* PbZnSe2 (P3m1): rev-vdW-DF2 computed bandgap 0.53 eV
* Mg2BaSb2 (#164): diffusion Monte Carlo on cohesion (with LDA's fixed nodes) atomisation energy per atom calculated with diffusion QMC 2.98 eV per atom
* RuCuAl2 (P4/mmm): PET-OMAD-S (machine-learned potential) C44 102.0 GPa, Poisson's ratio (Voigt–Reuss–Hill average) 0.272, longitudinal wave velocity of the polycrystalline aggregate 6.261 km/s, S-wave velocity of the polycrystalline material 3.504 km/s, elastic-constant Debye temperature TD 494.0 K
* Sn2PbCaO6 (#123): HSE06@PBE computed Eg (direct) 4.426 eV
* Mo2TiScC4 (#166): DFT (r2SCAN) magnetic moment per atom 0.00 μB/atom
* Au2Rb (#227): DFT (r2SCAN) computed bandgap 0.00 eV
* ordered Cd0.5Zn0.5S (#115), (001) in-plane biaxial strain of +2.4%: PET-OMAD-S+D3(BJ) (machine-learned potential) lowest ω_opt(Γ) (< 0 if imaginary) 68.76 cm⁻¹
* PtCuAl (P3m1): DFT-PBE computed bandgap 0.00 eV
* Cs2MgPb4 (Imm2): DFT-PBE magnetic moment per atom 0.00 μB/atom
* TaLa2ON3 (#107): hybrid DFT (HSE06) computed smallest direct gap 1.79 eV
* ordered Ga0.5Al0.5P (#156): DFT-PBE lowest ω_opt(Γ) (< 0 if imaginary) 90.06 cm⁻¹, ε∞ (isotropic average) 9.303, static refractive index n(0) averaged over directions 3.050
* rock-salt TiN, pressure: 5 GPa: DFT-PBEsol atomic volume 9.1 A^3/atom; vs experiment: TiN (Fm-3m) at ambient pressure: volume = 9.51 Å³/atom (diffraction)